Crystal  Space group  Case  observed  Theory  Remark  Result
GaTaP  P4/nmm, no. 129  -  -  HSE03  -  lowest zone-center optical phonon frequency (negative if imaginary) 94.85 1/cm
monoclinic hafnium molybdate  C2/c, no. 15  -  a = 11.414, b = 7.91, c = 7.439 Å (powder X-ray diffraction, on the paper's own axes)  DFT-r2SCAN  -  lattice parameter a 11.45 Å; lattice constant c 7.444 Å; ρ 5.827 g/cc; mean NN distance 1.826 Å; conventional unit cell angle β 122.3 deg; shortest bond length from Hf to its first coordination sphere 2.111 Å
Co$_{7}$Y$_{3}$B$_{2}$  R$\bar{3}$m, no. 166  -  -  DFT-r2SCAN  -  largest sphere-integrated spin magnetisation 1.67 Bohr magnetons
HoAg2In  Fm-3m  -  -  DFT-r2SCAN  -  imaginary part of the interband dielectric function at 3 eV 11; imaginary part of the interband dielectric function at 5 eV 7.0
RhCo$_{6}$Fe  Amm2, no. 38  -  -  DFT-r2SCAN  -  net magnetization 1.88 μB per atom
Hf$_{2}$MgC  P6$_{3}$/mmc, no. 194  -  -  DFT-r2SCAN  -  imaginary part of the interband dielectric function at 3 eV 8.5; imaginary part of the interband dielectric function at 5 eV 8.1
Ca$_{5}$Si$_{2}$N$_{6}$  C2/m, no. 12  interstitial Si (Si$_{i}$)  -  DD-RSH-CAM  -  charge-state transition level (+/0) referenced to the VBM 2.43 eV; charge-state transition level (+/0) under the CBM 1.93 eV; charge-state transition level (0/-) referenced to the VBM 2.77 eV; charge-state transition level (0/-) under the CBM 1.60 eV; charge-state transition level (-/2-) referenced to the VBM 3.57 eV; charge-state transition level (-/2-) under the CBM 0.79 eV
SbTe  P$\bar{3}$m1, no. 164  -  -  r2SCAN+D4, with independent particles  -  film extinction coefficient at 193 nm 1.34; film RI at 193 nm 1.24
BaTe(100) (Fm$\bar{3}$m) deposited on ZnAl$_{2}$S$_{4}$(100) (Fd$\bar{3}$m)  -  -  -  r2SCAN+rVV10 with HSE06 band edges  -  valence band offset ΔE$_{v}$ (positive if lower in ZnAl$_{2}$S$_{4}$) 1.98 eV; conduction band offset ΔE$_{c}$ (positive if lower in ZnAl$_{2}$S$_{4}$) 0.61 eV
RhLaGeF  P4/nmm, no. 129  -  -  DFT-r2SCAN  -  number of 4s electrons per germanium atom in filled states 1.4; Ge 4s-band center vs. E$_{F}$ (occupied states) -9.24 eV; number of 4p electrons per germanium atom in filled states 2.8; Ge 4p-band center vs. E$_{F}$ (occupied states) -3.21 eV; number of 2p electrons per fluorine atom in filled states 5.5; F 2p-band center vs. E$_{F}$ (occupied states) -7.66 eV
PtGeSe  Pca2$_{1}$, no. 29  -  -  DFT-r2SCAN  -  F$_{vib}$ including zero-point energy at 50 K 33 meV per atom; F$_{vib}$ including zero-point energy at 100 K 30 meV per atom; F$_{vib}$ including zero-point energy at 200 K 13 meV per atom; F$_{vib}$ including zero-point energy at 298 K -15 meV per atom; F$_{vib}$ including zero-point energy at 600 K -143 meV per atom; F$_{vib}$ including zero-point energy at 1000 K -371 meV per atom
GaN$_{2}$H$_{6}$Cl$_{3}$  C2/m, no. 12  -  -  r2SCAN+rVV10 shifted to the HSE06 gap  -  n(0) 1.72; optical permittivity ε$_{opt}$ 2.97; real refractive index (589 nm) 1.75; birefringence in the long-wavelength limit 0.089; birefringence at a wavelength of 589 nm 0.097; constringence 45
Ni$_{2}$YGe  R$\bar{3}$m, no. 166  -  -  DFT-r2SCAN  -  zz component of the Ge electric-field-gradient tensor in its principal axis system 11.5 ×10²¹ V/m²; EFG asymmetry parameter η at the Ge site 0.00; absolute value of eQV_zz/h at the germanium nucleus 54.5 MHz; frequency of the uppermost Ge NQR line 9.09 MHz
FeBiOTe$_{2}$  P1, no. 1  -  -  DFT-r2SCAN  -  shear modulus 16.9 GPa; E 42.5 GPa; ν 0.26; ρ 7.67 g/cc; B 24.5 GPa; universal elastic anisotropy index 2.1
Na2CaTeBr2  Ibam  -  -  DFT-r2SCAN  -  ρ 3.57 g/cc; energy relative to competing phases 37 meV per atom; E$_{coh}$ 3.34 eV per atom
W$_{5}$Si$_{3}$(100) (I4/mcm)/K$_{2}$SnCl$_{6}$(100) (Fm$\bar{3}$m) interface  -  -  -  r2SCAN+rVV10 with HSE06 band edges  this method failed a lab check: a barrier's change between two metals on one substrate  barrier height Φ$_{Bn}$ 0.36 eV; barrier height Φ$_{Bp}$ 3.34 eV